rocksalt LiBr (space group #225)
functional: DFT-LDA
average linear thermal expansion coefficient at 300 K: 38.63 ppm/K
Grüneisen parameter at 300 K: 1.875
constant-pressure heat capacity (Cp) at 300 K: 49.82 J/(mol K)
entropy S at T = 298.15 K: 69.10 J/(mol K)
experiment: linear thermal expansion coefficient = 49.5 10⁻⁶/K (rocksalt, 293 K), Grüneisen parameter = 1.7 (298.15 K, thermodynamic), heat capacity = 11.69 cal/(mol K) (298 K), standard entropy = 74.06 J/(mol K) (298 K)

zincblende GaP
functional: PET-OMAD-S (machine-learned potential)
average linear thermal expansion coefficient at 300 K: 4.855 ppm/K
Grüneisen parameter at 300 K: 0.631
constant-pressure heat capacity (Cp) at 300 K: 44.02 J/(mol K)
entropy S at T = 298.15 K: 54.14 J/(mol K)
experiment: linear thermal expansion coefficient = 5.3 10⁻⁶/K (cubic), Grüneisen parameter = 0.76 (high-temperature value, thermal expansion), heat capacity = 43.87 J/(mol K) (298 K), standard entropy = 53.2 J/(mol K) (298 K)

YTl (space group R-3m)
functional: DFT (PBEsol)
average linear thermal expansion coefficient at 300 K: 16.69 ppm/K
Grüneisen parameter at 300 K: 1.969
constant-pressure heat capacity (Cp) at 300 K: 51.40 J/(mol K)
entropy S at T = 298.15 K: 99.50 J/(mol K)

zinc-blende AlP (space group F-43m)
functional: PET-OMAD-S (machine-learned potential)
average linear thermal expansion coefficient at 300 K: 2.835 ppm/K
Grüneisen parameter at 300 K: 0.420
constant-pressure heat capacity (Cp) at 300 K: 41.46 J/(mol K)
entropy S at T = 298.15 K: 42.98 J/(mol K)
experiment: linear thermal expansion coefficient = 4.5 10⁻⁶/K (300 K), heat capacity = 10 cal/(mol K) (298 K), standard entropy = 11.3 cal/(mol K) (298 K)

Al1 Sb1 (space group #216)
functional: DFT (PBE)
average linear thermal expansion coefficient at 300 K: 4.952 ppm/K
Grüneisen parameter at 300 K: 0.586
constant-pressure heat capacity (Cp) at 300 K: 45.88 J/(mol K)
entropy S at T = 298.15 K: 66.80 J/(mol K)
experiment: linear thermal expansion coefficient = 3.7 10⁻⁶/K (zincblende, 300 K), Grüneisen parameter = 0.6 (high-temperature value, thermal expansion), heat capacity = 46.4 J/(mol K) (zincblende, 298.15 K), standard entropy = 63 J/(mol K) (zincblende, 298 K)

VW (space group Pm-3m)
functional: PET-OMAD-S (machine-learned potential)
average linear thermal expansion coefficient at 300 K: 6.263 ppm/K
Grüneisen parameter at 300 K: 1.644
constant-pressure heat capacity (Cp) at 300 K: 46.38 J/(mol K)
entropy S at T = 298.15 K: 58.98 J/(mol K)

Bi2 Ni2 Sc1 Y1 (space group #115)
functional: PET-OMAD-S (machine-learned potential)
average linear thermal expansion coefficient at 300 K: 11.93 ppm/K
Grüneisen parameter at 300 K: 1.651
constant-pressure heat capacity (Cp) at 300 K: 145.56 J/(mol K)
entropy S at T = 298.15 K: 216.72 J/(mol K)

rocksalt BaO (space group #225), under 1.5 GPa
functional: PET-OMAD-S (machine-learned potential)
average linear thermal expansion coefficient at 300 K: 14.87 ppm/K
Grüneisen parameter at 300 K: 1.831
constant-pressure heat capacity (Cp) at 300 K: 48.14 J/(mol K)
entropy S at T = 298.15 K: 73.20 J/(mol K)
experiment: BaO (B1, Fm-3m) at ambient pressure: linear thermal expansion coefficient = 17.8 10⁻⁶/K (293 to 1148 K); BaO (Fm-3m) at ambient pressure: heat capacity = 47.78 J/(mol K), standard entropy = 70.42 J/(mol K) (298 K); BaO (rock salt, Fm-3m) at ambient pressure: Grüneisen parameter = 1.555 (280 K)

B2 TaMo
functional: DFT (PBEsol)
average linear thermal expansion coefficient at 300 K: 5.600 ppm/K
Grüneisen parameter at 300 K: 1.718
constant-pressure heat capacity (Cp) at 300 K: 48.28 J/(mol K)
entropy S at T = 298.15 K: 64.34 J/(mol K)

defect chalcopyrite CdGa2Te4
functional: DFT (PBEsol)
average linear thermal expansion coefficient at 300 K: 8.465 ppm/K
Grüneisen parameter at 300 K: 0.606
constant-pressure heat capacity (Cp) at 300 K: 169.61 J/(mol K)
entropy S at T = 298.15 K: 307.93 J/(mol K)

B1 CsI
functional: DFT-LDA
average linear thermal expansion coefficient at 300 K: 29.25 ppm/K
Grüneisen parameter at 300 K: 1.484
constant-pressure heat capacity (Cp) at 300 K: 51.50 J/(mol K)
entropy S at T = 298.15 K: 121.04 J/(mol K)
experiment: CsI (Pm-3m): linear thermal expansion coefficient = 50 10⁻⁶/K (298 to 323 K), Grüneisen parameter = 2 (298.15 K, thermodynamic), heat capacity = 52.18 J/(mol K) (293 K), standard entropy = 123.05 J/(mol K) (298.15 K)

rock-salt SrS (space group Fm-3m)
functional: DFT (PBE)
average linear thermal expansion coefficient at 300 K: 14.54 ppm/K
Grüneisen parameter at 300 K: 1.496
constant-pressure heat capacity (Cp) at 300 K: 48.40 J/(mol K)
entropy S at T = 298.15 K: 69.90 J/(mol K)
experiment: linear thermal expansion coefficient = 14 10⁻⁶/K (rock salt, 298 K), heat capacity = 48.7 J/(mol K) (298.15 K, evaluated compilation), standard entropy = 68.2 J/(mol K) (cubic, 298 K)

ordered Zr0.5Ti0.5C (space group #123)
functional: DFT (PBEsol)
average linear thermal expansion coefficient at 300 K: 6.247 ppm/K
Grüneisen parameter at 300 K: 1.709
constant-pressure heat capacity (Cp) at 300 K: 37.02 J/(mol K)
entropy S at T = 298.15 K: 30.06 J/(mol K)

Ga3 Ge2 H3 Si1 Sr3 (space group #146)
functional: PET-OMAD-S (machine-learned potential)
average linear thermal expansion coefficient at 300 K: 19.02 ppm/K
Grüneisen parameter at 300 K: 1.518
constant-pressure heat capacity (Cp) at 300 K: 237.1 J/(mol K)
entropy S at T = 298.15 K: 341.4 J/(mol K)

AlB2-type ZrB2 (space group P6/mmm)
functional: DFT (PBEsol)
average linear thermal expansion coefficient at 300 K: 4.652 ppm/K
Grüneisen parameter at 300 K: 1.329
constant-pressure heat capacity (Cp) at 300 K: 48.18 J/(mol K)
entropy S at T = 298.15 K: 34.92 J/(mol K)
experiment: linear thermal expansion coefficient = 6.8 10⁻⁶/K (hexagonal, 298 to 1273 K), heat capacity = 48.064 J/(mol K) (298 K), standard entropy = 35.94 J/(mol K) (298.15 K, adiabatic calorimetry)

B2 MgAu
functional: PET-OMAD-S (machine-learned potential)
average linear thermal expansion coefficient at 300 K: 21.19 ppm/K
Grüneisen parameter at 300 K: 2.392
constant-pressure heat capacity (Cp) at 300 K: 49.36 J/(mol K)
entropy S at T = 298.15 K: 80.46 J/(mol K)
experiment: heat capacity = 49.8 J/(mol K) (290 to 373 K, mean over 17-100 C)

Al4Sb3As (space group P-43m)
functional: DFT (PBEsol)
average linear thermal expansion coefficient at 300 K: 3.950 ppm/K
Grüneisen parameter at 300 K: 0.501
constant-pressure heat capacity (Cp) at 300 K: 181.52 J/(mol K)
entropy S at T = 298.15 K: 256.00 J/(mol K)
birefringence n∥ − n⊥ relative to the optic axis: 0.000

zincblende GaSb
functional: PET-OMAD-S (machine-learned potential)
average linear thermal expansion coefficient at 300 K: 6.750 ppm/K
Grüneisen parameter at 300 K: 0.698
constant-pressure heat capacity (Cp) at 300 K: 47.88 J/(mol K)
entropy S at T = 298.15 K: 78.62 J/(mol K)
experiment: linear thermal expansion coefficient = 6.9 10⁻⁶/K (zincblende, 300 K), Grüneisen parameter = 0.75 (high-temperature value, thermal expansion), heat capacity = 48.5 J/(mol K) (298.15 K), standard entropy = 76.1 J/(mol K) (298.15 K, evaluated compilation)

antifluorite Li2Te
functional: PET-OMAD-S (machine-learned potential)
average linear thermal expansion coefficient at 300 K: 19.55 ppm/K
Grüneisen parameter at 300 K: 0.902
constant-pressure heat capacity (Cp) at 300 K: 68.79 J/(mol K)
entropy S at T = 298.15 K: 93.45 J/(mol K)

D022 NbAl3
functional: PET-OMAD-S (machine-learned potential)
average linear thermal expansion coefficient at 300 K: 13.89 ppm/K
Grüneisen parameter at 300 K: 2.036
constant-pressure heat capacity (Cp) at 300 K: 90.56 J/(mol K)
entropy S at T = 298.15 K: 94.36 J/(mol K)

Sr6SnPbO2 (space group Fm-3m)
functional: DFT (PBEsol)
average linear thermal expansion coefficient at 300 K: 15.66 ppm/K
Grüneisen parameter at 300 K: 1.511
constant-pressure heat capacity (Cp) at 300 K: 242.8 J/(mol K)
entropy S at T = 298.15 K: 399.1 J/(mol K)

Be (space group P63/mmc)
functional: DFT (PBEsol)
average linear thermal expansion coefficient at 300 K: 10.03 ppm/K
Grüneisen parameter at 300 K: 1.135
constant-pressure heat capacity (Cp) at 300 K: 15.72 J/(mol K)
entropy S at T = 298.15 K: 8.805 J/(mol K)
experiment: linear thermal expansion coefficient = 11.3 10⁻⁶/K (hexagonal, 302 K), Grüneisen parameter = 1.2 (295 K, experimental ambient value of the thermodynamic parameter), heat capacity = 16.44 J/(mol K) (298.15 K, assessed calorimetry), standard entropy = 2.28 cal/(mol K)

Cd4TeSe3 (space group P-43m)
functional: PET-OMAD-S (machine-learned potential)
average linear thermal expansion coefficient at 300 K: 3.941 ppm/K
Grüneisen parameter at 300 K: 0.417
constant-pressure heat capacity (Cp) at 300 K: 193.52 J/(mol K)
entropy S at T = 298.15 K: 354.88 J/(mol K)

In1 Na1 Se2 (space group #12)
functional: DFT (PBEsol)
average linear thermal expansion coefficient at 300 K: 20.19 ppm/K
Grüneisen parameter at 300 K: 1.479
constant-pressure heat capacity (Cp) at 300 K: 99.20 J/(mol K)
entropy S at T = 298.15 K: 160.96 J/(mol K)